| Compound | Space group | Case | Theory | Remark | Result | experiment |
|---|---|---|---|---|---|---|
| WBe8Ge7As16 | No. 82 | - | DFT (r2SCAN) | - | density 5.11 g/cm³; energy above competing phases 72 meV/atom; cohesive energy 3.64 eV/atom | - |
| rock-salt MgSe | Fm-3m | Tb on Mg's site | r2SCAN with HSE06 band edges | further charges may be stable; 4f levels left out | transition level above valence band (+1/0) 2.64 eV; transition level below conduction band (+1/0) 0.01 eV | - |
| glassy ZnO-SiO2-WO3 (molar ratio 53:28:19) | - | - | r2SCAN with HSE06's shift | a learned potential made the glass | calculated Tauc gap 4.391 eV; refractive index at 633 nm 1.792 | - |
| LuFe2O4 | No. 166 | - | r2SCAN+D4 | - | lattice constant a 3.411 Å; lattice constant c 24.920 Å | a = 3.44, c = 25.3 Å (rhombohedral layered, 300 K, hexagonal setting, diffraction) |